hexagonal Co2OS (P-6m2, #187)
functional: PET-OMat-S (machine-learned potential)
lowest zone-center optical phonon frequency (negative if imaginary): 101.9 cm⁻¹

froodite (PdBi2)
functional: r2SCAN+rVV10, from the optical spectrum
plasma frequency of the conduction electrons: 4.99 eV

antiperovskite Sc3InN (Pm-3m)
functional: r²SCAN
cell volume per atom: 18 Å³/atom
experiment: volume = 17.60 Å³/atom (diffraction)

Ge2As2S (Cc)
functional: r2SCAN+rVV10
ΔEf: -0.1 eV atom⁻¹

delafossite ScCuO2 (R-3m)
functional: PBEsol
lowest zone-center optical phonon frequency (negative if imaginary): 133.8 cm⁻¹
mean κ_lat (T = 300 K): 14.16 W/mK
phonon thermal conductivity perpendicular to the c-axis at 300 K: 13.69 W/mK
c-axis phonon thermal conductivity κph at T = 300 K: 15.10 W/mK
κl,avg (300 K, no isotope scattering): 14.32 W/mK

trigonal BiAlTeO6 (P-31c, #163)
functional: a calculation of effective masses (r2SCAN on HSE06's structure, without spin-orbit coupling)
r2SCAN-calculated average mh*: 0.66 mₑ
electron effective mass for density of states calculations: 0.50 mₑ
effective electron mass mn* in the direction of lowest mass: 0.45 mₑ
largest principal value of the conduction-band effective mass tensor: 0.69 mₑ
interband spacing to the next-higher band at the electron band edge: 1.23 eV
m*_DOS,h: 1.05 mₑ

triclinic Be2VF6 (P-1, #2)
functional: r2SCAN+U
density: 2.87 g/cm³
formation energy with respect to competing phases: 55 meV atom⁻¹

tetragonal Ta2Nb (I4/mmm, #139)
functional: r²SCAN
lowest plasma energy Ep over electric-field directions: 7.72 eV
flat-surface solar absorptance: 32 %
−ε′/ε″ (633 nm): 0.33
reflectance at 633 nm: 49 %
light transmittance τv for a 10-nm-thick layer: 36 %

tetragonal ThPb (I4_1/amd, #141)
functional: r2SCAN+rVV10
density: 12.06 g/cm³
formation energy with respect to competing phases: 130 meV atom⁻¹
cohesive energy of the solid: 5.09 eV atom⁻¹
DOS(EF): 0.85 per eV per atom
experiment: density = 12.51 g/cm³ (tetragonal, related to α-ThSi2, X-ray density, X-ray powder diffraction)

monoclinic LaAc3Fe4O12 (Pm, #6)
functional: PBE+U
ΔEf: -2.7 eV atom⁻¹

tetragonal Li2HfTaO4 (I-4m2, #119)
functional: r²SCAN
shear modulus G: 104 GPa
modulus of elasticity in tension: 265 GPa

BaHF (P4/nmm)
functional: r2SCAN+rVV10
net spin moment: 0.0 μB per atom